First-principles data

Formula; Symmetry; Method; Index of refraction at 589 nm (excitons included); observed
orthorhombic YSCl; #59; HSE06+BSE; 2.266; -
hexagonal CaO; #186; HSE06+BSE; 1.945; CaO (Fm-3m): refractive index 1.837 (at 600 nm)